Simulation summary

## tetragonal Ag2CuSnS4 in I-4
r2SCAN meta-GGA results
states at the Fermi level per eV per atom of its element (Ag 4d): 0.41
states at the Fermi level per eV per atom of its element (Cu 3d): 1.12
states at the Fermi level per eV per atom of its element (Sn 5s): 0.010
states at the Fermi level per eV per atom of its element (Sn 5p): 0.046
states at the Fermi level per eV per atom of its element (S 3p): 0.76

## tetragonal Ta4WMn(100) slab in P4/mmm, terminated by Ta2Mn over Ta2W
r2SCAN meta-GGA results
work function: 3.91 eV

## Ag5SbSe5 in C2/m
r2SCAN meta-GGA results
band centre from the Fermi level (filled shells, Se 4p): -3.21 eV

## monoclinic NbVO5 in P2_1/c
r2SCAN meta-GGA results
mean electron effective mass: 0.83 electron masses

## Ta4AlC3 MAX phase
r2SCAN meta-GGA results
volume: 12.8 Å³ per atom
measured: volume = 12.64 Å³/atom (293 K, diffraction)

## orthorhombic K2PO3F in Pnma
HSE06 hybrid DFT results
calculated band gap: 6.41 eV

## tetragonal BaCd11 in I4_1/amd
r2SCAN meta-GGA results
resistivity times mean free path along worst axis: 36.1 ×10⁻¹⁶ Ω m²

## tetragonal ScTiIrGa in P4mm
r2SCAN meta-GGA results
formation energy: -0.76 eV per atom

## 2H-TaS2, (0001) plane strained biaxially by +1%
optB88-vdW results
volume: 19.9 Å³ per atom
measured: unstrained TaS2 (P63/mmc): volume = 19.18 Å³/atom (diffraction)

## rhombohedral LaPdAuZn in R3m
r2SCAN meta-GGA results
bulk modulus: 88 GPa

## orthorhombic BaDy2CoO5 in Pnma
r²SCAN+U results
remark: 4f levels left out
energy above hull: 0.0 meV/atom
density: 8.06 g/cm³
net moment without 4f moments: 0.00 μB per formula unit

## YZr in Pmmn
r2SCAN meta-GGA results
net magnetic moment: 0.09 μB per atom

## monoclinic Be2Sn2As3P in C2, absolute temperature 600 K
r2SCAN meta-GGA results
median free path (heat carriers): 150 nm
median speed (heat carriers): 2.6 km/s
median lifetime (heat carriers): 54 ps

## trigonal RbTlNiBr6 in P312
r²SCAN+U+rVV10 results
electron density of states mass: 0.60 m_e
effective density of conduction states at 300 K: 1.2e+19 per cm³
distance to the next conduction band of its spin: 0.94 eV
distance to the conduction bottom of the other spin: 0.04 eV
hole mass: 4.0 m_e
hole density of states mass: 7.6 m_e

## triclinic C20H18I2N2O6Pd in P-1
r²SCAN+rVV10 results
mean Bader charge (N): -1.57 e
mean Bader charge (H): 0.14 e
mean Bader charge (Pd): 0.44 e
mean Bader charge (C): 0.40 e
mean Bader charge (O): -1.20 e
mean Bader charge (I): -0.31 e

## Ta2IrCo3 in R-3m
DFT (PBEsol) results
transverse speed of sound in a polycrystal: 2.924 km/s
elastic Debye temperature: 412.0 K

## tetragonal Ta2RhCu in P4mm
r2SCAN meta-GGA results
bulk modulus: 226 GPa

## cubic In3AlAs4 in P-43m, sulfur dopant on an arsenic site (SAs)
a hydrogen-like model (on r²SCAN+rVV10's band mass) results
remark: a hydrogen-like estimate
defect's donor level by HSE06, below the conduction-band bottom: 0.01 eV
defect's deepest level by HSE06, from the nearer band edge: 0.01 eV

## VMn3C in P4/mmm
r2SCAN meta-GGA results
net magnetic moment: 0.00 μB per atom

## monoclinic Ba11Cd8Bi14 in C2/m
HSE06 hybrid DFT results
calculated band gap: 0.00 eV

## orthorhombic FeCoNi2 in Cmmm
r2SCAN meta-GGA results
volume: 10.9 Å³ per atom

## orthorhombic MgGeN2
QSGW with the vertex results
band gap by QSGW with the vertex: 5.22 eV
least direct gap by QSGW with the vertex: 5.22 eV
measured: MgGeN2 (Pna21): band gap = 4.28 eV (film, optical transmittance)

## NaTl-type LiZn in Fd-3m
r2SCAN meta-GGA results
remark: metallic, and in good metals electrons carry most of the heat
bulk over shear modulus: 1.61
longitudinal sound speed: 4.53 km/s
transverse sound speed: 2.64 km/s
mean sound speed: 2.93 km/s
Debye temperature: 361 K
minimum lattice thermal conductivity: 0.93 W/(m K)

## cubic Laves phase NdIr2
PBE+D3 results
volume: 18.4 Å³ per atom
measured: volume = 18.33 Å³/atom (diffraction)

## orthorhombic Ti3Cu4Si4 in Immm
r2SCAN meta-GGA results
field gradient Vzz (Cu): -1.68 ×10²¹ V/m²
field gradient's asymmetry (Cu): 0.13
quadrupole coupling size (Cu): 8.92 MHz
highest NQR line (Cu): 4.47 MHz

## CdSiAsP in I212121
strained cells' stresses (r²SCAN) results
longitudinal modulus, as AMSET was given it: 127 GPa

## cubic Cu3Ga in Pm-3m
HSE06 hybrid DFT results
calculated band gap: 0.00 eV

## orthorhombic ThRu2SiC in Cmcm
r2SCAN meta-GGA results
quadrupole coupling size (Ru): 58.6 MHz
highest NQR line (Ru): 16.7 MHz
field gradient Vzz (Si): 1.24 ×10²¹ V/m²
field gradient's asymmetry (Si): 0.14
field gradient Vzz (C): -2.67 ×10²¹ V/m²
field gradient's asymmetry (C): 0.23

## TlF3 in Pnma, (010) surface, 7.1 Å film
r2SCAN meta-GGA results
surface energy: 0.29 J/m²

## monoclinic NaAg3Bi2Ni4V6O24 in C2/c
r²SCAN+U results
formation energy: -1.82 eV per atom

## monoclinic CaIn3Bi2 in C2/c
r²SCAN+rVV10 results
plasma frequency: 3.94 eV
rms Fermi velocity: 7.28 ×10⁵ m/s
resistivity times mean free path: 25.3 ×10⁻¹⁶ Ω m²
lowest plasma frequency: 3.49 eV
highest plasma frequency: 4.46 eV
resistivity times mean free path along best axis: 21.0 ×10⁻¹⁶ Ω m²

## monoclinic GeTa2O6 in Cc, oxygen self-interstitial (O_i)
r²SCAN with HSE06 band edges results
transition level above valence band (+2/0): 1.05 eV
transition level below conduction band (+2/0): 2.25 eV
transition level above valence band (0/-2): 2.25 eV
transition level below conduction band (0/-2): 1.05 eV